## Ca$_2$Tl$_8$N (P-3m1, trigonal)
r2SCAN+rVV10 results
cell volume per atom: 26.4 Å³/atom

## KTlH$_4$ (I4$_1$/a, tetragonal)
r²SCAN results
cell volume per atom: 17.2 Å³/atom

## yttrium sesquitelluride (P-31m, trigonal)
GGA-PBE results
cell volume per atom: 38.2 Å³/atom

## Sr$_4$HgS$_5$ (C2/m, monoclinic), spin-unpolarized
r²SCAN results
cell volume per atom: 27.7 Å³/atom

## VMoH$_4$ (P4/mmm, tetragonal), spin-unpolarized
r²SCAN results
cell volume per atom: 6.6 Å³/atom

## YC6 (Pm-3m)
GGA-PBEsol results
cell volume per atom: 8.9 Å³/atom

## Bi$_2$HgSe$_2$Cl$_4$ (C2/m, monoclinic)
r²SCAN results
cell volume per atom: 29.4 Å³/atom

## rock-salt MgS (Fm-3m)
GGA-PBE results
cell volume per atom: 17.9 Å³/atom
lab value: volume = 17.61 Å³/atom (diffraction)

## nickel titanium (P4/nmm, tetragonal)
MACE-MPA-0 (machine-learned potential) results
cell volume per atom: 13.6 Å³/atom
lab value: TiNi (P21/m): volume = 13.68 Å³/atom (diffraction)

## CaZnOS (P63mc)
r2SCAN+rVV10 results
cell volume per atom: 17.1 Å³/atom

## monoclinic barium bismuthate (C2/m, monoclinic)
HSE results
cell volume per atom: 16.4 Å³/atom
lab value: volume = 16.51 Å³/atom (diffraction)

## Al$_3$BN$_2$P$_2$ (P-4m2, tetragonal), [001] axis strained uniaxially by +1.6%
MACE-MPA-0+D3(BJ) (machine-learned potential) results
cell volume per atom: 12.8 Å³/atom

## KLi$_5$Se$_3$ (Imm2, orthorhombic)
r2SCAN+rVV10 results
cell volume per atom: 20.5 Å³/atom

## CrNb$_3$Se$_6$ (P6$_3$22, hexagonal)
GGA-PBE results
cell volume per atom: 20.2 Å³/atom

## 3C-silicon carbide (F-43m, cubic), biaxial ε$_∥$ = +4.5%, (110) plane
PET-OMat-S (machine-learned potential) results
cell volume per atom: 11.3 Å³/atom
lab value: unstrained SiC (F-43m): volume = 10.35 Å³/atom (diffraction)

## kotulskite (palladium monotelluride)
GGA-PBEsol results
cell volume per atom: 21.0 Å³/atom
lab value: volume = 21.17 Å³/atom (diffraction)

## La$_2$ZnPdO$_6$ (P2$_1$/c, monoclinic)
GGA-PBE results
cell volume per atom: 12.8 Å³/atom

## HfZrSe$_2$Te$_2$ (Cm, monoclinic), superlattice with 1/1 periodicity
PBE+D3(BJ) results
cell volume per atom: 26.7 Å³/atom

## CsLa$_2$Au$_3$Si$_3$ (P-6m2, hexagonal)
GGA-PBE results
cell volume per atom: 26.4 Å³/atom

## alpha-PbAlO(BO$_3$)
r²SCAN results
cell volume per atom: 11.6 Å³/atom
lab value: volume = 11.33 Å³/atom (diffraction)

## boron nitride (Fmm2, orthorhombic), biaxial ε$_∥$ = -1.5%, (010) plane
rev-vdW-DF2 results
cell volume per atom: 8.7 Å³/atom
lab value: unstrained BN (F-43m): volume = 5.91 Å³/atom (diffraction)

## LaThNi$_4$ (P4/nmm, tetragonal)
GGA-PBEsol results
cell volume per atom: 17.3 Å³/atom

## Ba2CsAsBr2 (P-6m2), +0.75% equibiaxial strain in (0001)
GGA-PBEsol results
cell volume per atom: 40.2 Å³/atom

## Ba3Ag2AuP3 (Cmcm)
r2SCAN+rVV10 results
cell volume per atom: 25.6 Å³/atom

## LiPd$_2$Si (Fm-3m, cubic)
r²SCAN results
cell volume per atom: 12.9 Å³/atom

## Mg3NiO4 (Pm-3m)
HSE06+D3 results
cell volume per atom: 8.9 Å³/atom

## CsBaI3 (Pnma)
r2SCAN+rVV10 results
cell volume per atom: 47.6 Å³/atom

## Cs$_6$I$_5$ (C2/m, monoclinic)
r²SCAN results
cell volume per atom: 64.2 Å³/atom

## VGa (I4$_1$/amd, tetragonal)
r²SCAN results
cell volume per atom: 13.8 Å³/atom

## Na2O (Fm-3m)
rSCAN results
cell volume per atom: 13.9 Å³/atom
lab value: volume = 14.25 Å³/atom (diffraction)

## MoSSe (P3m1)
PET-OMAD-S+D3(BJ) (machine-learned potential) results
cell volume per atom: 17.4 Å³/atom

## Al$_2$Pt (I4/mmm, tetragonal)
DFT-LDA results
cell volume per atom: 14.7 Å³/atom
lab value: Al2Pt (Fm-3m): volume = 17.20 Å³/atom (diffraction)